First-principles data

| Formula | Symmetry | Functional | Result | measured |
|---|---|---|---|---|
| Cs3Sb2I6Cl3 | C2/c | HSEsol | calculated least direct gap 2.26 eV; density 4.45 g/cm³; energy above competing phases 12 meV/atom | - |
| lithium aluminum selenide | Cmmm | HSE | calculated least direct gap 3.25 eV | LiAlSe2 (Pna21): band gap = 3.6 eV (powder, optical band gap) |
| Sr2PCl | R-3m | HSE | calculated least direct gap 2.38 eV | - |
| MgAuF7 | Imma | HSE | calculated least direct gap 3.62 eV | - |
| Rb2TeSeS | Cm | HSE | calculated least direct gap 1.62 eV | - |
| PdIF | Pc | HSE | calculated least direct gap 1.41 eV | - |
| Fe(SeO4)(OH) | Cc | r2SCAN+U | calculated least direct gap 2.72 eV | - |
| Cu3VTe3S | R3m | HSE | calculated least direct gap 1.51 eV | - |
| hafnium oxysulfate | C2/c | HSE | calculated least direct gap 5.68 eV | - |
| Hg2OCl | C2/m | HSE | calculated least direct gap 2.86 eV | - |
| MgSbO(BO3) | Pnma | HSE | calculated least direct gap 4.70 eV; calculated band gap with spin-orbit coupling 4.64 eV; density 3.97 g/cm³; energy above competing phases 69 meV/atom | - |
| Cs2HgSn | P1 | HSE | calculated least direct gap 0.78 eV | - |